Crystal, Space group, System, Functional, Average volume per atom [Å^3/atom], expt.
orthorhombic HfVO4, Pca21, -, r2SCAN+U, 11, -
hexagonal LaNi2Si, P63/mmc, -, r2SCAN, 17, "LaNi2Si (R-3m): volume = 17.63 Å³/atom (293 K, diffraction)"
tetragonal Ta2Pd, P4/nmm, -, r2SCAN, 17, -
rhombohedral Pb4SnSe3Te2, R3m, -, GFN1-xTB (tight binding), 27, -
rhombohedral MgHgZn2S4, R3m, -, LDA+U, 21, -
trigonal Pb2CdS2Se, P-3m1, under an applied pressure of 3 GPa, PBEsol, 23, -
CaAuSb, P63mc, -, PET-OMat-S (machine-learned potential), 25, CaAuSb (P63/mmc): volume = 23.85 Å³/atom (diffraction)
RuB, P-6m2, -, SOGGA, 10, -
tetragonal Ba2GeO4, I4/mmm, -, PBEsol, 15, -
orthorhombic Mo3WIr2Cu2, C222, -, MACE-MPA-0 (machine-learned potential), 14, -
orthorhombic PtCu3, Pmm2, -2% axial strain in the [010] direction, PET-OMat-S (machine-learned potential), 13, -
rhombohedral CsSbTe2, R3m, -, PET-OMat-S (machine-learned potential), 41, -